First-principles data

AgSnSb [F-43m] was studied in DFT (PBEsol), where its lowest Γ-point phonon frequency excluding acoustic modes (imaginary reported as negative) equals 77.15 cm^-1, its mean coefficient of linear thermal expansion at T = 300 K equals 17.76 ×10⁻⁶ K⁻¹, its Grüneisen constant γ at 300 K equals 2.266, its molar heat capacity at constant pressure and 300 K equals 76.23 J/(mol K) and its entropy at 298.15 K equals 148.08 J/(mol K).
RuPb2 [I4/mcm] was studied in PBEsol+DMFT, where its Sommerfeld parameter γ equals 6.948 mJ/(mol K²).
Within r2SCAN, harmonic, at constant volume, B20 RuSi is found to have a r²SCAN-calculated harmonic lattice heat capacity Cv at 298 K of 42.8 J/(mol K).
Within r2SCAN meta-GGA, Nb2Co [I4/mcm] is found to have an E_above_hull of 0.0 meV/atom, a cohesive energy (E_coh) of 5.96 eV/atom, a N(EF) of 0.83 per eV per atom, an unrenormalised electronic heat capacity coefficient of 5.85 mJ/(mol K²) and a crystal density of 8.80 g cm⁻³.
Within r2SCAN meta-GGA, Cu2Al3 with Ni on 4 of 8 Cu sites is found to have a volumetric change from elements to compound of 0.342 %, a heat of formation of -0.458 eV/atom and an E_hull (compound itself excluded from the hull) of -0.038 eV/atom.
Within r2SCAN meta-GGA, Y5Ni2Ge [I4/mcm] is found to have an E_above_hull of 40 meV/atom, a cohesive energy (E_coh) of 4.69 eV/atom, a N(EF) of 0.88 per eV per atom, an unrenormalised electronic heat capacity coefficient of 16.64 mJ/(mol K²) and a crystal density of 5.66 g cm⁻³.
Within PBEsol+DMFT, a (100) film of WRh2Cu (about 8 Å thick ({110} on the underlying tetragonal axes), with Co for the outermost Cu) is found to have a Sommerfeld parameter γ of 18.572 mJ/(mol K²).
Within r2SCAN meta-GGA, TiW2 [P-3m1] is found to have an E_above_hull of 9 meV/atom, a cohesive energy (E_coh) of 6.94 eV/atom, a N(EF) of 0.77 per eV per atom, an unrenormalised electronic heat capacity coefficient of 5.46 mJ/(mol K²), a crystal density of 14.44 g cm⁻³ and a spin-orbit-corrected formation energy per atom of -0.046 eV/atom.
Within PET-MAD, harmonic, on a structure that the potential relaxed and DFT didn't, Ni3Ga2Ge [P-6m2] is found to have an upper edge divided by lower edge of the lowest-frequency gap in the phonon spectrum computed with a machine-learning force field (1 without a gap) of 1, a ZPE (MLIP) of 32.2 meV/atom and a vibrational entropy at 298 K from a machine-learning potential of 194.4 J/(mol K).
Ca3IrGa2 [Pnma] was studied in r2SCAN meta-GGA, where its E_above_hull equals 32 meV/atom, its cohesive energy (E_coh) equals 3.72 eV/atom, its N(EF) equals 0.62 per eV per atom, its unrenormalised electronic heat capacity coefficient equals 8.76 mJ/(mol K²), its crystal density equals 4.84 g cm⁻³ and its spin-orbit-corrected formation energy per atom equals -0.537 eV/atom.
Ti3Ga2Al [C2/c] was studied in r2SCAN meta-GGA, where its E_above_hull equals 45 meV/atom, its cohesive energy (E_coh) equals 4.35 eV/atom, its N(EF) equals 0.42 per eV per atom, its unrenormalised electronic heat capacity coefficient equals 5.94 mJ/(mol K²) and its crystal density equals 5.43 g cm⁻³.
Within r2SCAN+rVV10, Sc2In3UTe6 [C2/m] is found to have an E_above_hull of 50 meV/atom, a cohesive energy (E_coh) of 4.01 eV/atom, a N(EF) of 0.04 per eV per atom, an unrenormalised electronic heat capacity coefficient of 1.1 mJ/(mol K²), a crystal density of 6.26 g cm⁻³ and a spin-orbit-corrected formation energy per atom of -0.878 eV/atom.
Within r2SCAN+rVV10, BiI3 [P-31m] is found to have a heat capacity at constant volume (50 K) of 69.2 J/(mol K), a heat capacity at constant volume (100 K) of 89.6 J/(mol K), a heat capacity at constant volume (200 K) of 97.2 J/(mol K), a heat capacity at constant volume (298 K) of 98.4 J/(mol K), a heat capacity at constant volume (600 K) of 99.6 J/(mol K) and a heat capacity at constant volume (1000 K) of 99.6 J/(mol K). In the lab, BiI3 (trigonal, D0_5 type, R-3) shows a heat capacity of 105.9 J/(mol K) (298.15 K).
Within r2SCAN meta-GGA, V2CoNi5 [Pbam] is found to have an E_above_hull of 52 meV/atom, a cohesive energy (E_coh) of 4.81 eV/atom, a N(EF) of 0.87 per eV per atom, an unrenormalised electronic heat capacity coefficient of 16.48 mJ/(mol K²) and a crystal density of 8.61 g cm⁻³.
ordered ScCu2Ga1.5Al0.5 [P-4m2] was studied in r2SCAN meta-GGA, where its E_above_hull equals 80 meV/atom, its cohesive energy (E_coh) equals 3.95 eV/atom, its N(EF) equals 0.48 per eV per atom, its unrenormalised electronic heat capacity coefficient equals 5.65 mJ/(mol K²) and its crystal density equals 6.15 g cm⁻³.
Within r2SCAN meta-GGA, ScMgZnAl [F-43m] is found to have an E_above_hull of 100 meV/atom, a cohesive energy (E_coh) of 2.97 eV/atom, a N(EF) of 0.25 per eV per atom, an unrenormalised electronic heat capacity coefficient of 2.36 mJ/(mol K²) and a crystal density of 3.67 g cm⁻³.
Within r2SCAN meta-GGA, ordered Na1.5Li0.5PbO3 [C2/m] is found to have a heat capacity at constant volume (50 K) of 21.0 J/(mol K), a heat capacity at constant volume (100 K) of 58.8 J/(mol K), a heat capacity at constant volume (200 K) of 106.2 J/(mol K), a heat capacity at constant volume (298 K) of 126.0 J/(mol K), a heat capacity at constant volume (600 K) of 142.8 J/(mol K) and a heat capacity at constant volume (1000 K) of 147.0 J/(mol K).
Within r2SCAN+rVV10, La2Cl5 [P2_1/m] is found to have a heat capacity at constant volume (50 K) of 55.3 J/(mol K), a heat capacity at constant volume (100 K) of 117.6 J/(mol K), a heat capacity at constant volume (200 K) of 156.1 J/(mol K), a heat capacity at constant volume (298 K) of 165.9 J/(mol K), a heat capacity at constant volume (600 K) of 172.2 J/(mol K) and a heat capacity at constant volume (1000 K) of 173.6 J/(mol K).
Within r2SCAN meta-GGA, Mn2Pd5In [Pbam] is found to have an E_above_hull of 1 meV/atom, a cohesive energy (E_coh) of 4.20 eV/atom, a N(EF) of 0.22 per eV per atom, an unrenormalised electronic heat capacity coefficient of 4.16 mJ/(mol K²) and a crystal density of 10.14 g cm⁻³.
Within r2SCAN meta-GGA, CaYbNi4Ge2 [P-6m2] is found to have an E_above_hull of 32 meV/atom, a cohesive energy (E_coh) of 4.29 eV/atom, a N(EF) of 0.76 per eV per atom, an unrenormalised electronic heat capacity coefficient of 14.24 mJ/(mol K²), a crystal density of 7.26 g cm⁻³ and a spin-orbit-corrected formation energy per atom of -0.483 eV/atom.
Y3CuSi2 [Pnma] was studied in r2SCAN meta-GGA, where its E_above_hull equals 0.0 meV/atom, its cohesive energy (E_coh) equals 5.00 eV/atom, its N(EF) equals 0.59 per eV per atom, its unrenormalised electronic heat capacity coefficient equals 8.34 mJ/(mol K²) and its crystal density equals 4.79 g cm⁻³.
Within r2SCAN meta-GGA, Co4Ni15Pt [P4/mmm] is found to have an E_above_hull of 24 meV/atom, a cohesive energy (E_coh) of 4.72 eV/atom, a N(EF) of 1.05 per eV per atom, an unrenormalised electronic heat capacity coefficient of 49.4 mJ/(mol K²), a crystal density of 10 g cm⁻³ and a spin-orbit-corrected formation energy per atom of -0.005 eV/atom.
Within r2SCAN meta-GGA, La3Cu2In7 [R-3m] is found to have an E_above_hull of 50 meV/atom, a cohesive energy (E_coh) of 3.52 eV/atom, a N(EF) of 0.45 per eV per atom, an unrenormalised electronic heat capacity coefficient of 12.8 mJ/(mol K²) and a crystal density of 7.67 g cm⁻³.
Hf5Sn4 [P6_3/mcm] was studied in r2SCAN meta-GGA, where its vib. entropy (50 K) equals 47.7 J/(mol K), its vib. entropy (100 K) equals 141.3 J/(mol K), its vib. entropy (200 K) equals 275.4 J/(mol K), its vib. entropy (298 K) equals 360.0 J/(mol K), its vib. entropy (600 K) equals 514.8 J/(mol K) and its vib. entropy (1000 K) equals 629.1 J/(mol K).
Within PBEsol+DMFT, a HfFeRhAl(110) slab [F-43m] (slab thickness = 8.6 Å) is found to have a Sommerfeld parameter γ of 10.928 mJ/(mol K²).
Within r2SCAN+rVV10, CsBeMnSe3 [Cmcm] is found to have an E_above_hull of 35 meV/atom, a cohesive energy (E_coh) of 3.74 eV/atom, a N(EF) of 0.36 per eV per atom, an unrenormalised electronic heat capacity coefficient of 5.10 mJ/(mol K²) and a crystal density of 4.81 g cm⁻³.
Y6O [Pnma] was studied in r2SCAN meta-GGA, where its E_above_hull equals 67 meV/atom, its cohesive energy (E_coh) equals 4.79 eV/atom, its N(EF) equals 0.74 per eV per atom, its unrenormalised electronic heat capacity coefficient equals 12.18 mJ/(mol K²) and its crystal density equals 4.67 g cm⁻³.
La3Mg3Ni2 [C2/m] was studied in r2SCAN+DMFT at 600 K with a fixed double counting, where its minimum of the magnetic-ion character at the VBM and at the CBM (DMFT, 0 if gapless or if the gap is set by a wide band) equals 0.00 % and its electronic heat capacity coefficient by DMFT equals 14.00 mJ/(mol K²).
CuAgS3 [C2] was studied in PBEsol+DMFT, where its Sommerfeld parameter γ equals 7.055 mJ/(mol K²).
Within r2SCAN, harmonic, Co3Mn10N13 [C2/m] is found to have a r2SCAN first phonon gap ω_top/ω_bottom (no gap = 1) of 1, a phonon zero-point energy computed with the r2SCAN functional of 59.9 meV/atom, a vibrational entropy S_vib at 298 K (r2SCAN) of 481 J/(mol K) and a CV per unit volume at 298 K (r²SCAN, harmonic) of 3.8 MJ/(m³·K).
Ti5Mn4Al [P4/mmm] was studied in r2SCAN meta-GGA, where its E_above_hull equals 22 meV/atom, its cohesive energy (E_coh) equals 4.19 eV/atom, its N(EF) equals 0.67 per eV per atom, its unrenormalised electronic heat capacity coefficient equals 15.7 mJ/(mol K²) and its crystal density equals 5.73 g cm⁻³.
geikielite (MgTiO3) [R-3] was studied in r2SCAN meta-GGA, where its average atomic volume at 300 K equals 10.36 Å³ per atom, its crystal density (300 K) equals 3.85 g cm⁻³, its B_static equals 177 GPa, its B(0 K) equals 171 GPa, its B(300 K) equals 168 GPa and its heat capacity Cp at 300 K equals 92.5 J/(mol K). In experiments on it, the volume is 10.25 Å³/atom (diffraction), the density is 4 g/cm³, the bulk modulus is 161 GPa (single crystal, high-pressure single-crystal X-ray diffraction) and the heat capacity is 91.19 J/(mol K) (298 K).